Calculated properties

With harmonic phonons (r²SCAN+U, with PBEsol+U's Born charges), we obtain for Li3CoF5 [P3] an ω_upper/ω_lower of the lowest-lying phonon gap (r2SCAN+U, 1 if none) of 1, a zero-point vibrational energy (ZPVE) calculated with r2SCAN+U of 56.3 meV/atom, a S_vib (298 K, r2SCAN+U) of 181.8 J/(mol K) and a phonon heat capacity at 298 K in the harmonic approximation (r2SCAN+U) of 185.4 J/(mol K).
Experiment gives NaFeO2 (R-3m) a standard entropy of 88 J/(mol K) (trigonal, 298 K). Experiment gives NaFeO2 (phase not stated) a heat capacity of 84.52 J/(mol K) (298.15 K, 98.6% pure). Calculations on α-NaFeO₂ [R3̄m, rhombohedral] with harmonic phonons (r²SCAN+U, with PBEsol+U's Born charges) yield an ω_upper/ω_lower of the lowest-lying phonon gap (r2SCAN+U, 1 if none) of 1, a zero-point vibrational energy (ZPVE) calculated with r2SCAN+U of 60.7 meV/atom, a S_vib (298 K, r2SCAN+U) of 74.4 J/(mol K) and a phonon heat capacity at 298 K in the harmonic approximation (r2SCAN+U) of 80.4 J/(mol K).
Experimentally, CaCu3Ti4O12 (Im-3) has a standard entropy of 368.4 J/(mol K) (polycrystal, 298.15 K, low-temperature adiabatic and relaxation calorimetry). Calculations on CCTO (CaCu₃Ti₄O₁₂) with harmonic phonons (r²SCAN+U, with PBEsol's Born charges) yield an ω_upper/ω_lower of the lowest-lying phonon gap (r2SCAN+U, 1 if none) of 1.06, a zero-point vibrational energy (ZPVE) calculated with r2SCAN+U of 66.6 meV/atom, a S_vib (298 K, r2SCAN+U) of 356 J/(mol K) and a phonon heat capacity at 298 K in the harmonic approximation (r2SCAN+U) of 384 J/(mol K).
With harmonic phonons (r²SCAN+U, with PBE+U's Born charges), we obtain for LiNi₂FeO₄ [I4/mmm, tetragonal] an ω_upper/ω_lower of the lowest-lying phonon gap (r2SCAN+U, 1 if none) of 1, a zero-point vibrational energy (ZPVE) calculated with r2SCAN+U of 63.9 meV/atom, a S_vib (298 K, r2SCAN+U) of 139.2 J/(mol K) and a phonon heat capacity at 298 K in the harmonic approximation (r2SCAN+U) of 156.8 J/(mol K).
With harmonic phonons (r²SCAN+U, with PBEsol+U's Born charges), we obtain for Li₃CoMnO₅ [C2/m, monoclinic] an ω_upper/ω_lower of the lowest-lying phonon gap (r2SCAN+U, 1 if none) of 1, a zero-point vibrational energy (ZPVE) calculated with r2SCAN+U of 78.6 meV/atom, a S_vib (298 K, r2SCAN+U) of 131 J/(mol K) and a phonon heat capacity at 298 K in the harmonic approximation (r2SCAN+U) of 176 J/(mol K).
Calculations on KMnO₂ [C2/m, monoclinic] with harmonic phonons (r²SCAN+U+rVV10, with PBE+U's Born charges) yield an ω_upper/ω_lower of the lowest-lying phonon gap (r2SCAN+U, 1 if none) of 1.02, a zero-point vibrational energy (ZPVE) calculated with r2SCAN+U of 58.1 meV/atom, a S_vib (298 K, r2SCAN+U) of 86.8 J/(mol K) and a phonon heat capacity at 298 K in the harmonic approximation (r2SCAN+U) of 80.8 J/(mol K).
Measurements on NiF2 (P42/mnm) find a standard entropy of 73.6 J/(mol K) (298 K) and a heat capacity of 15.31 cal/(mol K) (298 K). Calculations on rutile NiF₂ with harmonic phonons (r²SCAN+U, with PBE+U's Born charges) yield an ω_upper/ω_lower of the lowest-lying phonon gap (r2SCAN+U, 1 if none) of 1, a zero-point vibrational energy (ZPVE) calculated with r2SCAN+U of 54.2 meV/atom, a S_vib (298 K, r2SCAN+U) of 64.5 J/(mol K) and a phonon heat capacity at 298 K in the harmonic approximation (r2SCAN+U) of 62.4 J/(mol K).
Calculations on Li3Co5O10 [C2/m] (element: Li) with harmonic phonons (r²SCAN+U, with PBEsol+U's Born charges) yield an ω_upper/ω_lower of the lowest-lying phonon gap (r2SCAN+U, 1 if none) of 1, a zero-point vibrational energy (ZPVE) calculated with r2SCAN+U of 80.4 meV/atom, a S_vib (298 K, r2SCAN+U) of 239 J/(mol K), a phonon heat capacity at 298 K in the harmonic approximation (r2SCAN+U) of 311 J/(mol K), an average vibrational frequency of Li atoms (r2SCAN+U) of 311 cm-1 and a Li mean force constant ⟨F⟩ from r2SCAN+U of 43 N/m.